{"formula": "Sr₂Al", "sg": "C2/m", "xc": "r²SCAN", "K0 [GPa]": 19}
{"formula": "BeSnPAs", "sg": "I212121", "xc": "PET-OMat-S (machine-learned potential)", "K0 [GPa]": 65}
{"formula": "Hg₄InGa₇O₁₆", "sg": "C2/m", "xc": "r2SCAN+rVV10", "K0 [GPa]": 174}
{"formula": "FeMn₂PtNi₄", "sg": "Pmmm", "xc": "PET-OMat-S (machine-learned potential)", "remark": "not the ground state", "K0 [GPa]": 125}
{"formula": "CuAu-ordered CuAlSe₂", "sg": "P4̄m2", "observed": "CuAlSe2 (chalcopyrite, I-42d): bulk modulus 84 GPa", "xc": "PET-OMAD-S (machine-learned potential)", "K0 [GPa]": 71}
{"formula": "Ru₃Ni₃Ge₂Si₂", "sg": "Cm", "xc": "PET-OMat-S (machine-learned potential)", "K0 [GPa]": 160}
{"formula": "SrRuO₃", "sg": "Cmcm", "observed": "SrRuO3 (Pnma): bulk modulus 171.5 GPa (polycrystal, speeds of sound)", "xc": "r²SCAN", "K0 [GPa]": 168}
{"formula": "SrMnS2", "sg": "P21/c", "xc": "r²SCAN", "K0 [GPa]": 53}
{"formula": "Ag4SbSe5", "sg": "I4/m", "xc": "r²SCAN", "K0 [GPa]": 69}
{"formula": "VAs2", "sg": "I4/mmm", "xc": "GGA-PBEsol", "K0 [GPa]": 137}
{"formula": "Cd6MgS7", "sg": "R3m", "xc": "PET-MAD-S 1.6 (machine-learned potential)", "K0 [GPa]": 60}
{"formula": "GaAl₄As₂Bi₃", "sg": "I4̄m2", "xc": "PET-OMAD-S (machine-learned potential)", "K0 [GPa]": 49}